Hf4CN3 (#221)
functional: r2SCAN
bandgap calculated with spin–orbit coupling (SOC): 0.00 eV

cubic ZnSe
functional: PBE
V/N: 24 Å³ per atom
experiment: volume = 22.76 Å³/atom (diffraction)

CaSn3Se4 (Cmmm)
functional: r2SCAN+rVV10
CIELAB lightness L*: 74
CIELAB a* (+ red, − green): -1
CIE b*: -1
CIELAB chroma: 2

Al2Ti5N3 (#166)
functional: r2SCAN
DOS at the Fermi level: 0.53 per eV per atom

Bi5S7 (#12)
functional: r2SCAN+rVV10
elastic constant C44: 9.7 GPa
elastic constant C55: 15.6 GPa
elastic constant C66: 21.0 GPa
elastic constant C15: 1.0 GPa
elastic constant C25: -3.2 GPa
elastic constant C35: -1.1 GPa

Ag2CuPSe4 (I-4)
functional: HSE06+SOC
900 K intrinsic carrier concentration: 2.4e+16 cm^-3

CsBiF4 (#63)
functional: r2SCAN
conduction-band effective mass along a: 0.24 m_0
electron mass parallel to the c-axis: 9.3 m_0

Rb2Ni(SeO4)2·6H2O (#14)
functional: r2SCAN+U
magnetic moment: 0.1 Bohr magnetons per atom

Dy2O3 (#164), Cl_O defect, Wyckoff 1a (0, 0, 0), at the chemical potential limit that most favors the defect
functional: r2SCAN with HSE06 band edges
defect formation energy with E_F halfway between the VBM and CBM: 0.14 eV

ZnSiP (#12), mobile electrons
functional: HSE06+SOC
thermopower at 600 K for a doping level of 1e+18 cm⁻³: -280 uV/K
thermopower at 600 K for a doping level of 1e+19 cm⁻³: -267 uV/K
thermopower at 600 K for a doping level of 1e+20 cm⁻³: -123 uV/K
thermopower at 600 K for a doping level of 1e+21 cm⁻³: -80 uV/K

FeRh2Se4 (#8)
functional: r2SCAN
K_0: 92 GPa

Au3In (Pmmn)
functional: r2SCAN
average self-force constant of Au: 63 N/m
average self-force constant of In: 78 N/m

SnS2(0001)/Ag2GeS3(100) junction
functional: r2SCAN+rVV10
work of separation: 0.249 J/m²
shortest nearest-neighbour distance across the interface: 3.30 Å
interface dipole barrier: -0.128 eV

YScGe2O7 (#5), -2.4% equibiaxial strain in (001)
functional: HSE06+BSE
lowest direct exciton binding energy: 0.602 eV
energy of the first bright exciton: 5.547 eV
refractive index at 589 nm including excitonic effects: 1.938

Sc5CoPd4 (P4/mmm)
functional: r2SCAN
Co-site V_zz: 1.07 ×10²¹ V/m²
asymmetry parameter η of the Co EFG tensor: 0.00
size of the Co NMR quadrupolar coupling C_Q: 10.9 MHz
Co NQR frequency ν_NQR (highest line): 2.33 MHz

Cd(N2H5)2(SO4)2 (#2)
functional: r2SCAN+rVV10
elastic constant C24: -4.2 GPa
elastic constant C25: 5.1 GPa
elastic constant C26: 8.0 GPa
elastic constant C34: -5.7 GPa
elastic constant C35: -1.1 GPa
elastic constant C36: -6.0 GPa

Pb7GeO16 (#71)
functional: HSE06
computed band gap: 0.2 eV

NaTlSiF6 (P312)
functional: r2SCAN
average electron effective mass: 1.00 m_0

FeRhIrPd (P4mm)
functional: r2SCAN
magnetic moment: 0.0 Bohr magnetons per atom

Ca6SO2Cl6 (#162)
functional: HSE06+D3
V/N: 23 Å³ per atom

Cu3AgTiTe4 (#23), -2.4% equibiaxial strain in (001), other strain components zero
functional: r2SCAN
average electron effective mass: 0.79 m_0

LaSe2 (P21/c)
functional: HSE06
lattice constant a: 8.580 Å
lattice parameter b: 4.270 Å
cell parameter along the c axis: 8.532 Å
density ρ: 6.308 g/cm³
average nearest-neighbor distance ⟨d_NN⟩: 2.822 Å
β (conventional cell): 90.26 deg

Ca2BN2Cl (Pnma)
functional: r2SCAN
conduction-band Fröhlich electron–phonon coupling constant: 1.86
E_b (electron polaron): 100 meV
electron-polaron mass m_pol: 0.65 m_0
averaged LO-phonon energy E_LO: 52 meV

TiZrIn (#194)
functional: r2SCAN
ρλ figure of merit for c-axis transport: 7.528 10⁻¹⁶ Ω m²

MoFe14Si (Cmmm)
functional: r2SCAN
Mo-site V_zz: 5.52 ×10²¹ V/m²
asymmetry parameter η of the Mo EFG tensor: 0.45
size of the Mo NMR quadrupolar coupling C_Q: 2.94 MHz
Mo NQR frequency ν_NQR (highest line): 0.849 MHz
Si-site V_zz: -1.08 ×10²¹ V/m²
asymmetry parameter η of the Si EFG tensor: 0.67

Pb2Ti3O8 (#12), O_i defect, under the most favorable growth conditions for the defect
functional: r2SCAN+rVV10 with HSE06 band edges
remark: further charges may be stable
formation energy at the VBM for charge state 0: 2.07 eV
formation energy at the VBM for charge state -2: 3.71 eV

Rb4BaPu3O12 (#148)
functional: r2SCAN+U
E_hull: 30 meV atom⁻¹
density ρ: 6.76 g/cm³

AgV2F12 (#2)
functional: r2SCAN+rVV10
elastic constant C44: 12.3 GPa
elastic constant C55: 14.8 GPa
elastic constant C66: 6.9 GPa
elastic constant C14: -1.4 GPa
elastic constant C15: -2.2 GPa
elastic constant C16: 1.9 GPa

Sr2CaPtO6 (#14), 600 K
functional: r2SCAN
frequency at which the normalised accumulated lattice thermal conductivity for 100 nm crystallites reaches 50%: 56 1/cm
frequency at which the normalised accumulated lattice thermal conductivity for 100 nm crystallites reaches 90%: 220 1/cm

2H-GaP, Ga_i defect
functional: HSE06
remark: further charges may be stable
trap level E_t − E_v (+1/0): 2.14 eV
trap depth E_c − E_t (+1/0): 0.02 eV

GaAl5Sb6 (C222)
functional: PBEsol
lowest q = 0 optical phonon frequency ν_opt (minus sign if imaginary): 55.71 1/cm
average lattice thermal conductivity at 300 K: 30.65 W/m·K
isotropic average of the lattice thermal conductivity tensor at 300 K in the absence of isotopic disorder: 31.17 W/m·K

BaSrZn4 (Imm2)
functional: r2SCAN
unscreened Drude plasma frequency ħω_p: 3.31 eV
lowest of the three principal unscreened plasma energies: 3.10 eV
lowest plasmon energy: 10.38 eV
−Re(ε)/Im(ε) at a wavelength of 633 nm: 0.15
α_s (opaque sample): 37 %
luminous transmittance of a 10 nm thick film: 24 %